Simulation summary

## Yb3AuIn3Ge2 (P-62m, #189)
PBEsol, quasi-harmonic to first order, at constant pressure, with the electrons' part, if any results
heat capacity at constant pressure at 300 K by PBEsol: 230.4 J/(mol K)

## In3P2As (I-4m2)
PET-OMAD-S (machine-learned potential) results
lowest optical-branch frequency at the BZ center (negative for an imaginary mode): 55.14 cm⁻¹
average linear CTE at room temperature: 5.041 ppm/°C
Grüneisen coefficient at a temperature of 300 K: 0.639
molar heat capacity at constant pressure and 300 K: 138.60 J/(mol K)
absolute entropy at 298.15 K: 207.06 J/(mol K)

## B1 strontium sulfide (SrS), under 4 GPa
PBEsol results
average linear CTE at room temperature: 9.675 ppm/°C
Grüneisen coefficient at a temperature of 300 K: 1.310
molar heat capacity at constant pressure and 300 K: 47.26 J/(mol K)
absolute entropy at 298.15 K: 63.68 J/(mol K)
lab value: SrS (Fm-3m) at ambient pressure: heat capacity 11.64 cal/(mol K) (293 K), standard entropy 16.3 cal/(mol K) (298.15 K, low-temperature calorimetry); SrS (rock salt, Fm-3m) at ambient pressure: linear thermal expansion coefficient 14 10⁻⁶/K (298 K)

## HfVH3 (P4/nmm), element: H
PET-OMat, harmonic (on a structure that the potential relaxed and DFT didn't) results
MLIP ratio of the top to the bottom of the first phonon gap (1 if gapless): 2.93
EZP (ML potential): 151.0 meV per atom
vibrational entropy at 298 K from a machine-learning potential: 65.5 J/(mol K)
MLIP harmonic CV(298 K): 53.5 J/(mol K)
average vibrational frequency of H from a machine-learning potential: 1225 cm⁻¹

## ThCr2Si2-type SrCo2Si2 (I4/mmm, #139)
PET-OMAD-S (machine-learned potential) results
lowest optical-branch frequency at the BZ center (negative for an imaginary mode): 163.3 cm⁻¹
average linear CTE at room temperature: 10.49 ppm/°C
Grüneisen coefficient at a temperature of 300 K: 1.104
molar heat capacity at constant pressure and 300 K: 110.40 J/(mol K)
absolute entropy at 298.15 K: 125.45 J/(mol K)

## pyrite-type rhodium diselenide (RhSe2)
PBEsol results
lowest optical-branch frequency at the BZ center (negative for an imaginary mode): 62.73 cm⁻¹
average linear CTE at room temperature: 7.330 ppm/°C
Grüneisen coefficient at a temperature of 300 K: 1.347
molar heat capacity at constant pressure and 300 K: 72.87 J/(mol K)
absolute entropy at 298.15 K: 100.86 J/(mol K)

## Mg2Pd2In (P4/mbm, #127)
PBEsol, quasi-harmonic to first order, at constant pressure results
heat capacity at constant pressure at 300 K by PBEsol: 122.5 J/(mol K)

## Li3PS4 (P-43m), temperature: 300
PET-MAD, anharmonic (SCPH), at 300 K, on a structure that the potential relaxed and DFT didn't results
volume at room temperature from SCPH with a machine-learned potential: 27.41 Å^3/atom
S_vib (300 K, SCPH, MLIP): 200.8 J/(mol K)

## Rb4K6Tl5Cl15 (C2/m)
a learned potential, harmonic, on a structure that the potential relaxed and DFT didn't results
MLIP ratio of the top to the bottom of the first phonon gap (1 if gapless): 1
EZP (ML potential): 18.4 meV per atom
vibrational entropy at 298 K from a machine-learning potential: 1407 J/(mol K)

## ruthenium diselenide (RuSe2) (Pa-3, #205), under 1.5 GPa
PBEsol results
lowest optical-branch frequency at the BZ center (negative for an imaginary mode): 135.9 cm⁻¹
average linear CTE at room temperature: 6.575 ppm/°C
Grüneisen coefficient at a temperature of 300 K: 1.509
molar heat capacity at constant pressure and 300 K: 68.88 J/(mol K)
absolute entropy at 298.15 K: 79.41 J/(mol K)
lab value: RuSe2 (Pa-3) at ambient pressure: linear thermal expansion coefficient 8.87 10⁻⁶/K (powder, 298 K, X-ray diffraction), standard entropy 80.61 J/(mol K) (powder, 298.15 K, adiabatic calorimetry); RuSe2 (pyrite type, Pa-3) at ambient pressure: heat capacity 72.2 J/(mol K) (298 K)

## zircon-type ScPO4 (I41/amd)
PBEsol, quasi-harmonic to first order, at constant pressure results
heat capacity at constant pressure at 300 K by PBEsol: 99.0 J/(mol K)
lab value: heat capacity 93.05 J/(mol K) (298 K)

## AlAg (P4/mmm)
PET-OMAD-S (machine-learned potential) results
average linear CTE at room temperature: 20.41 ppm/°C
Grüneisen coefficient at a temperature of 300 K: 2.491
molar heat capacity at constant pressure and 300 K: 49.34 J/(mol K)
absolute entropy at 298.15 K: 73.44 J/(mol K)

## L12 AgPt3
PBEsol results
average linear CTE at room temperature: 9.362 ppm/°C
Grüneisen coefficient at a temperature of 300 K: 2.522
molar heat capacity at constant pressure and 300 K: 100.80 J/(mol K)
absolute entropy at 298.15 K: 157.48 J/(mol K)

## Gd2UO6 (Immm, #71)
PBEsol, harmonic results
vibrational entropy at 298 K (PBEsol): 193.5 J/(mol K)
minimum phonon wavenumber over wave vectors that double the unit cell (DFT-PBEsol, negative when imaginary): 67 cm⁻¹
GGA-PBEsol frequency of the top Gamma-point phonon excluding the LO shift: 634 cm⁻¹
average phonon frequency (PBEsol): 317 cm⁻¹
E_ZPE from PBEsol phonons: 58.9 meV per atom
PBEsol first phonon gap edge ratio (upper/lower, 1 if gapless): 1

## antifluorite dipotassium oxide (K2O) (Fm-3m, #225)
PBE results
lowest optical-branch frequency at the BZ center (negative for an imaginary mode): 151.2 cm⁻¹
average linear CTE at room temperature: 35.12 ppm/°C
Grüneisen coefficient at a temperature of 300 K: 1.692
molar heat capacity at constant pressure and 300 K: 74.79 J/(mol K)
absolute entropy at 298.15 K: 106.62 J/(mol K)
lab value: heat capacity 77.4 J/(mol K) (298.15 K), standard entropy 94.1 J/(mol K) (298 K)

## MgRhB4 (Cmmm, #65)
PBEsol, quasi-harmonic to first order, at constant pressure, with the electrons' part, if any results
heat capacity at constant pressure at 300 K by PBEsol: 102.0 J/(mol K)